Reported measurements

compound, source, conventional cell volume
"BeO (β, P42/mnm, 8 atoms per cell)", experimental, "61.82 Å³, or 7.73 Å³ per atom"
"SnI4 (cubic, SnI4 type, Pa-3, Z = 8)", experimental, "1846 Å³, or 46.16 Å³ per atom"
"MgSiO3 (Pbca, 80 atoms per cell, diffraction)", experimental, "833.4 Å³, or 10.42 Å³ per atom"
"Mg2GeO4 (spinel, Fd-3m, 56 atoms per cell, neutron powder diffraction)", experimental, "561.5 Å³, or 10.03 Å³ per atom"
"BaF2 (CaF2 type (C1), Fm-3m, 12 atoms per cell)", experimental, "236 Å³, or 19.67 Å³ per atom"
"AuTbCu4 (AuBe5 type, F-43m, Z = 4)", experimental, "369.4 Å³, or 15.39 Å³ per atom"
"Bi2Te3 (hexagonal, R-3m, hexagonal axes, Z = 3)", experimental, "507.3 Å³, or 33.82 Å³ per atom"
"AgInSe2 (I-42d, 16 atoms per cell, experiment)", experimental, "433.6 Å³, or 27.10 Å³ per atom"
"NiO (bunsenite, rhombohedral, R-3m, Z = 3, hexagonal axes)", experimental, "54.65 Å³, or 9.11 Å³ per atom"
"C2H3O2N (P-1, Z = 4, 150 K, diffraction)", experimental, "290.5 Å³, or 9.08 Å³ per atom"
"H8C2N5ClO (P-1, 34 atoms per cell, 120 K, diffraction)", experimental, "328.8 Å³, or 9.67 Å³ per atom"
"PdTi2 (C11b, I4/mmm, Z = 2)", experimental, "96.28 Å³, or 16.05 Å³ per atom"
"CeMoClO4 (Pc, 28 atoms per cell, 297 K, diffraction)", experimental, "439.9 Å³, or 15.71 Å³ per atom"
"AgGaTe2 (chalcopyrite, I-42d, 16 atoms per cell, 298 K)", experimental, "472.8 Å³, or 29.55 Å³ per atom"
"CsCuCl3 (distorted hexagonal perovskite, P6522, 30 atoms per cell, single crystal, single-crystal X-ray diffraction)", experimental, "820.2 Å³, or 27.34 Å³ per atom"
"HoZn3 (Pnma, Z = 4, diffraction)", experimental, "295.3 Å³, or 18.45 Å³ per atom"
"NaAl11O17 (P63/mmc, Z = 2, diffraction)", experimental, "610.9 Å³, or 10.53 Å³ per atom"
"LaTl3 (Pm-3m, Z = 1, experimental value quoted from Gambino et al. 1968)", experimental, "111 Å³, or 27.75 Å³ per atom"
"Ho4Si2S3O7 (I41/amd, 128 atoms per cell, diffraction)", experimental, "1843 Å³, or 14.40 Å³ per atom"
"Cs2SnCl6 (Fm-3m, 36 atoms per cell, diffraction)", experimental, "1115 Å³, or 30.97 Å³ per atom"
"Mg6Si7Cu16 (Th6Mn23 type, Fm-3m, 116 atoms per cell, X-ray diffraction)", experimental, "1581 Å³, or 13.63 Å³ per atom"
"Cu2AsH7PbO9 (P21/c, Z = 4, 293 K, diffraction)", experimental, "780.3 Å³, or 9.75 Å³ per atom"
"PbF4 (I4/mmm, 10 atoms per cell, diffraction)", experimental, "144.8 Å³, or 14.48 Å³ per atom"
"BH6C6O2F (P21/c, Z = 4, 294 K, diffraction)", experimental, "648.1 Å³, or 10.13 Å³ per atom"